Calculated properties

r2SCAN meta-GGA run on tetragonal CsO2, -1.2% biaxial strain in the (001) plane finished: frequency of the lowest Γ-point optical mode (negative values denote imaginary frequencies) = 147.9 1/cm
r2SCAN meta-GGA run on tetragonal SrNi2Si2N [I4/mmm] finished: frequency of the lowest Γ-point optical mode (negative values denote imaginary frequencies) = 138.7 1/cm
r2SCAN meta-GGA run on hexagonal GeO2, +3% biaxial strain in the (0001) plane, other dimensions held finished: frequency of the lowest Γ-point optical mode (negative values denote imaginary frequencies) = 111.4 1/cm, average ε_∞ = 2.860, isotropically averaged refractive index n(λ → ∞) = 1.691, Δn (n_e − n_o) = 0.016 [expt.: unstrained GeO2 (P42/mnm): electronic permittivity 4.4 (along c); unstrained GeO2 (crystalline, 4-coordinated Ge, P3121): refractive index 1.708 (at 589 nm, mean over crystal directions if anisotropic); unstrained GeO2 (hexagonal, P3121): size of the birefringence 0.04]
DFT-LDA run on hcp Pt [P63/mmc] finished: frequency of the lowest Γ-point optical mode (negative values denote imaginary frequencies) = 29.34 1/cm
r2SCAN+D3(BJ) run on monoclinic IBr [P21/c] (remark: doubtful: it relaxed to a cell whose proportions differ from the given one's by over 8%) finished: frequency of the lowest Γ-point optical mode (negative values denote imaginary frequencies) = 17.11 1/cm
WC run on cubic Sc2RuNi [Fm-3m] finished: frequency of the lowest Γ-point optical mode (negative values denote imaginary frequencies) = 161.3 1/cm
rVV10 run on 2H-SnS2 [P-3m1], +0.8% biaxial strain in the (10-10) plane finished: frequency of the lowest Γ-point optical mode (negative values denote imaginary frequencies) = 177.8 1/cm
EAM (force field) run on orthorhombic Ti2TaMo3 [Cmm2] finished: frequency of the lowest Γ-point optical mode (negative values denote imaginary frequencies) = 38.51 1/cm
r2SCAN meta-GGA run on tetragonal SnSi5 [I-4m2], +1.2% uniaxial strain along [110] finished: frequency of the lowest Γ-point optical mode (negative values denote imaginary frequencies) = 92.60 1/cm, lattice thermal conductivity (κ_xx + κ_yy + κ_zz)/3 at 300 K = 48.23 W/m·K, κ_lat ⊥ c at 300 K = 56.88 W/m·K, isotropic average of the lattice thermal conductivity tensor at 300 K in the absence of isotopic disorder = 52.80 W/m·K
PET-OMat-S (machine-learned potential) run on tetragonal Fe5Ni [P4/mmm], +3% uniaxial strain along [001], other dimensions held (remark: not the ground state) finished: frequency of the lowest Γ-point optical mode (negative values denote imaginary frequencies) = 70.72 1/cm
r2SCAN meta-GGA run on tetragonal ZnAlBO4 [I-4], -0.8% biaxial strain in the (001) plane finished: frequency of the lowest Γ-point optical mode (negative values denote imaginary frequencies) = 186.8 1/cm, average ε_∞ = 2.965, isotropically averaged refractive index n(λ → ∞) = 1.722, Δn (n_e − n_o) = -0.002
GGA-PBEsol run on Rb2Cd2F4BrCl [I4mm], at 1 GPa finished: frequency of the lowest Γ-point optical mode (negative values denote imaginary frequencies) = 56.57 1/cm, average ε_∞ = 2.671, isotropically averaged refractive index n(λ → ∞) = 1.634, Δn (n_e − n_o) = 0.061
rVV10 run on rhombohedral NbV2S6 [R-3] finished: frequency of the lowest Γ-point optical mode (negative values denote imaginary frequencies) = -43.14 1/cm
PBEsol+D3(BJ)-ATM run on Heusler HfPd2Sn finished: frequency of the lowest Γ-point optical mode (negative values denote imaginary frequencies) = 99.78 1/cm
r2SCAN meta-GGA run on vacancy-ordered double perovskite Rb2SnCl6 finished: frequency of the lowest Γ-point optical mode (negative values denote imaginary frequencies) = 29.28 1/cm, average ε_∞ = 2.738, isotropically averaged refractive index n(λ → ∞) = 1.655, Δn (n_e − n_o) = 0.000 [expt.: refractive index 1.658 (at 589 nm)]
MACE-MPA-0 (machine-learned potential) run on rhombohedral Zn6HgSe3Te4 [R3m] finished: frequency of the lowest Γ-point optical mode (negative values denote imaginary frequencies) = 19.25 1/cm
r2SCAN meta-GGA run on KHI2 [I4/mcm], +3% biaxial strain in the (001) plane, other dimensions held finished: frequency of the lowest Γ-point optical mode (negative values denote imaginary frequencies) = 25.47 1/cm, average ε_∞ = 3.184, isotropically averaged refractive index n(λ → ∞) = 1.784, Δn (n_e − n_o) = -0.247
GGA-PBEsol run on tetragonal ordered GaP0.2As0.8 [I-4m2], -1.6% biaxial strain in the (001) plane finished: frequency of the lowest Γ-point optical mode (negative values denote imaginary frequencies) = 59.56 1/cm
GGA-PBEsol run on orthorhombic Y3GaInN5 [Imm2] finished: frequency of the lowest Γ-point optical mode (negative values denote imaginary frequencies) = -210.0 1/cm
r2SCAN meta-GGA run on RbK2InCl4 [P2/m], -0.75% biaxial strain in the (001) plane finished: frequency of the lowest Γ-point optical mode (negative values denote imaginary frequencies) = 25.88 1/cm, average ε_∞ = 2.741, isotropically averaged refractive index n(λ → ∞) = 1.656
HSE06+D3(BJ) run on hexagonal ZrTe2 [P63mc], on the lattice of TiTe2 finished: frequency of the lowest Γ-point optical mode (negative values denote imaginary frequencies) = 40.11 1/cm
PET-MAD-S 1.6 (machine-learned potential) run on orthorhombic BaSeI [Immm] finished: frequency of the lowest Γ-point optical mode (negative values denote imaginary frequencies) = 40.66 1/cm, lattice thermal conductivity (κ_xx + κ_yy + κ_zz)/3 at 300 K = 1.475 W/m·K, isotropic average of the lattice thermal conductivity tensor at 300 K in the absence of isotopic disorder = 1.478 W/m·K
r2SCAN meta-GGA run on chalcostibite CuSbS2, +2.4% uniaxial strain along [100] finished: frequency of the lowest Γ-point optical mode (negative values denote imaginary frequencies) = 34.34 1/cm
r2SCAN meta-GGA run on tetragonal ordered Sn0.5Ge0.5Se0.5Te0.5 [P4mm] finished: frequency of the lowest Γ-point optical mode (negative values denote imaginary frequencies) = -35.54 1/cm